Calculated properties

Within r²SCAN+rVV10, Sr2AlSbTe5 (Cmc21) (at 300 K) is found to have a lattice thermal conductivity (κl) along [100] of 1.6 W m⁻¹ K⁻¹, a κL,b of 0.52 W m⁻¹ K⁻¹ and a κ_lat (c axis) of 0.69 W m⁻¹ K⁻¹.
Within r²SCAN+rVV10 shifted to the HSE06 gap, Cs3Li2ScBr8 (P-3m1) is found to have a refractive index for 589 nm light polarised normal to the c axis of 1.77 and a n (E ∥ c, λ = 589 nm) of 1.79.
Na2FeAlSi4O12 (C2) was studied in r²SCAN+U, where its Néel temperature equals 7.6 K, its molecular-field ordering temperature equals 14 K, its asymptotic Curie temperature equals -14 K, its total magnon bandwidth W_mag equals 1.5 meV, its maximum magnon velocity equals 1.1 km/s and its lowest spin-wave speed c_min equals 0.12 km/s.
Within r²SCAN+rVV10, RbGdSe2 (R-3m) is found to have a mean Bader charge on rubidium atoms of 0.79 e, a mean Bader charge on gadolinium atoms of 1.88 e and a mean Bader charge on selenium atoms of -1.33 e.
Within DFT (r2SCAN), HfZr3C2Se2 (P3m1) is found to have an EF-referenced center of mass of the occupied Se 4p partial DOS of -4.83 eV.
Within phonons alone in r²SCAN, at 300 K, NiGaGe (F-43m) is found to have an electron mean free path λ at 300 K (r2SCAN, with any SOC correction) of 10.0 nm and a phonon-limited electrical resistivity at 300 K of 9.58 micro-ohm cm.
Cs2LiFe3F12 (R-3m) was studied in r²SCAN+U, where its electron effective mass equals 10.00 m_0.
NbCuGa2 (P4/mmm) was studied in DFT (r2SCAN), where its unscreened Drude plasma frequency ħω_p equals 5.04 eV, its lowest bare plasma energy over all polarisations equals 4.95 eV, its lowest plasmon frequency equals 16.31 eV, its opaque-surface solar absorptance α_sol equals 50 %, its T_lum (film thickness 10 nm) equals 27 % and its hyperbolic window width equals 0.00 eV.
Ti6Si2P (P-62m) was studied in DFT (r2SCAN), where its ρλ along the worst axis equals 57.5 ×10⁻¹⁶ Ω m².
Within r²SCAN+rVV10, Pt2IrTe6 (P-31m) is found to have a DOS at the Fermi level (SOC included) of 0.19 per eV per atom.
Within r²SCAN+rVV10, Re(0001) in contact with NbB(010) is found to have an interface separation energy of 4.84 J m⁻², a Wad (capped at 2γ_metal) of 4.84 J m⁻², a Young's contact angle of 59 ° and an equilibrium interface separation deq of 2.28 Å.
Within r²SCAN+D3(BJ), SnO (Pmn21) is found to have an electron effective mass of 0.35 m_0.
Within DFT (r2SCAN), Y3CuAl5 (P-62m) is found to have an interband imaginary permittivity ε″ at 3 eV of 14 and an interband imaginary permittivity ε″ at 5 eV of 7.2.
TlSnF7 (P21/c) was studied in DFT (r2SCAN), where its tin 5p occupation number per atom equals 0.7, its band center ε_5p − E_VBM of occupied Sn states equals -2.80 eV, its fluorine 2p occupation number per atom equals 5.6 and its band center ε_2p − E_VBM of occupied F states equals -1.26 eV.
Within r²SCAN+rVV10 with HSE06 band edges, Cs on Ag's site in CsAgCl2 (Cmcm) is found to have a number of unpaired electrons in the +1 charge state of 1 and a number of unpaired electrons in the 0 charge state of 0.00.
HoCu4Al8 (I4/mmm) was studied in DFT (r2SCAN), where its ΔHf equals -0.3 eV/atom.
Hole transport in cubic Rb2KGaF6 was studied in r²SCAN + SOC (remark: The holes are so heavy that they may hop rather than move in bands, which the calculation assumes), where its Seebeck coefficient (1e+18 cm⁻³ doping, 600 K) equals 897 μV/K, its Seebeck coefficient (1e+19 cm⁻³ doping, 600 K) equals 699 μV/K, its Seebeck coefficient (1e+20 cm⁻³ doping, 600 K) equals 500 μV/K and its Seebeck coefficient (1e+21 cm⁻³ doping, 600 K) equals 301 μV/K.
CsKSnF6 (P312) was studied in DFT (r2SCAN), where its EFG tensor eigenvalue Vzz for Cs equals -0.70 ×10²¹ V/m², its asymmetry parameter of the electric field gradient at Cs equals 0.00, its Cs quadrupolar coupling constant CQ (absolute value) equals 0.058 MHz, its highest-frequency Cs NQR line equals 0.012 MHz, its EFG tensor eigenvalue Vzz for K equals 2.41 ×10²¹ V/m² and its asymmetry parameter of the electric field gradient at K equals 0.00.
Within DFT (r2SCAN), ErSbO4 (P21/c) (remark: 4f levels left out) is found to have a convex hull distance ΔE_hull of 0.0 meV atom⁻¹, a density of 7.99 g/cm3 and a DFT+SOC formation energy of -2.652 eV/atom.
Li on the Mg site in chalcopyrite MgSiAs2 (in the growth that favours it most) was studied in r²SCAN with HSE06 band edges, where its E_f(q = 0, EF = E_VBM) equals 1.21 eV and its E_f(q = -1, EF = E_VBM) equals 1.25 eV.
Within hybrid DFT (HSE06), Ga on Al's site next to Mg on Al's site in θ-Al2O3 (C2/m) is found to have a trap level Et − Ev (+/0) of 0.18 eV, a trap depth Ec − Et (+/0) of 6.39 eV, a trap level Et − Ev (0/-) of 0.57 eV and a trap depth Ec − Et (0/-) of 6.00 eV.
LaCoSi3 (I4mm) was studied in DFT (r2SCAN), where its room-temperature resistivity equals 28 micro-ohm cm.
Within rev-vdW-DF2, Sr2Ca4TeSe2S3 (C2) is found to have a direction-averaged hole mass mh (harmonic mean) of 0.443 m_0.
LaY2Al9 (R-3m) was studied in DFT (r2SCAN), where its aluminum 3p occupation number per atom equals 2.1 and its EF-referenced center of mass of the occupied Al 3p partial DOS equals -3.58 eV.
Within DFT (r2SCAN), CaAgIn3 (P21/m) is found to have an unscreened Drude plasma frequency ħω_p of 4.77 eV, a lowest bare plasma energy over all polarisations of 3.26 eV, a lowest plasmon frequency of 11.04 eV, a plasmonic quality factor −ε1/ε2 at 633 nm of 0.44, an opaque-surface solar absorptance α_sol of 31 % and a T_lum (film thickness 10 nm) of 17 %.
Within DFT (r2SCAN), La2SnO5 (Pbam) is found to have an electron effective mass of 0.44 m_0.
Within hybrid DFT (HSE06), LaLuCu2O2Te2 (P4mm) (on the lattice of LaLuCu2O2Se2) is found to have an avg. NN distance rNN of 2.402 Å and a Te-site bond length averaged over the 4 nearest neighbours of 2.573 Å.
Na2CuAsTe4 (I-42m) was studied in DFT-PBEsol, where its cell volume per atom equals 33 Å^3/atom.
Within DFT-PBEsol, stishovite (SiO2) (-2% uniaxial strain along [100]) is found to have a lowest zone-center optical phonon frequency (negative if imaginary) of 220.8 cm⁻¹, a lattice thermal conductivity at 300 K, averaged over x, y and z of 88.45 W m⁻¹ K⁻¹, a κph(300 K) perpendicular to the c axis of 71.13 W m⁻¹ K⁻¹, a c-axis κ_lat at 300 K of 123.1 W m⁻¹ K⁻¹ and a lattice thermal conductivity (κxx + κyy + κzz)/3 at 300 K with one isotope per element of 90.54 W m⁻¹ K⁻¹. Experiment gives unstrained SiO2 (P42/mnm) a thermal conductivity of 80 W/(m K) (single crystal, 295 K, time-domain thermoreflectance).
Within r²SCAN+rVV10, TaNb2VN4 (Pmm2) is found to have a cell volume per atom of 10 Å^3/atom.
Ba2FeN2 (C2/m) was studied in DFT (r2SCAN), where its shortest Fe–N distance equals 1.87 Å and its shortest Ba–N distance equals 2.64 Å.
Within SevenNet-l3i5+D3(BJ) (machine-learned potential), MgHgZnSe3 (Imm2) is found to have a lowest zone-center optical phonon frequency (negative if imaginary) of 29.06 cm⁻¹.